When InSe3 (P1) is calculated with r2SCAN+rVV10, the energy above the convex hull is 84 meV per atom, the cohesive energy of the solid is 3.02 eV/atom and the density is 5.17 g cm⁻³.
We ran DFT-PBEsol on trigonal C2GeSi9 (P3m1) and found that its atomic volume is 16.8 A^3/atom.
When trigonal MgZn2O3 (P3m1) (-1.2% uniaxial deformation along [11-20]) is calculated with DFT-HSE06, the calculated band gap is 2.78 eV. Experimentally, MgZn2O3 (alloy, P63mc) has a band gap of 3.99 eV (film, optical transmission).
When orthorhombic Fe3NiP2 (Pmc21) is calculated with DFT-r2SCAN, the normalized volume derivative of the magnetic moment, (V/M)(dM/dV) is 0.63 and the modulus of hydrostatic compression is 212 GPa.
When monoclinic K2UPuS6 (P21/c) is calculated with r2SCAN+rVV10, the net spin moment is 0.40 μB/atom.
We ran DFT-r2SCAN on Cu5GaAl2 (I4/mmm) and found that its hyperbolic bandwidth is 0.00 eV and its average imaginary part of the interband relative permittivity (800–2500 nm) is 26.
We ran DFT (LDA) on tetragonal Fe2Co2Al3Si (P4/mmm) (4/4 superlattice) and found that its calculated band gap is 0.00 eV.
We ran DFT-r2SCAN on hexagonal LaZnGa4 (P6/mmm) and found that its interband contribution to ε2 at 3 eV is 14 and its interband contribution to ε2 at 5 eV is 8.5.